Computed values

At the r2SCAN+U level, CrIrF6 (R-3) shows an atomic volume of 11.8 Å3/atom.
At the r2SCAN+U level, K2MnVF6 (Fm-3m) shows an atomic volume of 14.4 Å3/atom.
At the TM level, BaBiS3 (Pm-3m) shows an atomic volume of 27.8 Å3/atom.
According to SevenNet-l3i5 (machine-learned potential), ScPb2O3F (P4/nmm) has an atomic volume of 16.1 Å3/atom.
At the r²SCAN level, Al3Mo2Si (P3112) shows an atomic volume of 14.6 Å3/atom.
According to HSE, Zn4STe3 (Cm) has an atomic volume of 26.6 Å3/atom.
According to r²SCAN, In4CuNi23Ta2Te4 (Amm2) has an atomic volume of 13.8 Å3/atom.
At the GFN1-xTB (tight binding) level, gallium phosphide (P42/mnm) shows an atomic volume of 23.7 Å3/atom. Experimentally, GaP (F-43m) has a volume of 20.24 Å³/atom (diffraction).
At the r²SCAN level, PtRhFeV (Pmmm) (+0.5% uniaxial strain along [001]) (remark: doubtful) shows an atomic volume of 13.7 Å3/atom.
At the r²SCAN level, Sn2InCuO6 (R3) (-2% uniaxial strain along [11-20]) shows an atomic volume of 12.4 Å3/atom.
According to r²SCAN, α-sodium monouranate has an atomic volume of 13.8 Å3/atom. In the lab, Na2UO4 (Pccn) shows a volume of 14.49 Å³/atom (diffraction).
At the r2SCAN+D3(BJ) level, GeS2 (P42/nmc) shows an atomic volume of 22.1 Å3/atom. Experimentally, GeS2 (I-42d) has a volume of 22.88 Å³/atom (diffraction).
According to r2SCAN+rVV10, Au3AsS3 (P-43m) has an atomic volume of 30.9 Å3/atom.
According to GGA-PBEsol, Al3CuP2S2 (P-4m2) has an atomic volume of 19.2 Å3/atom.
According to r2SCAN+rVV10, CdMgCs2P2 (P-4m2) has an atomic volume of 28.7 Å3/atom.
According to r²SCAN, Al2RhSc (Cmcm) has an atomic volume of 17.0 Å3/atom.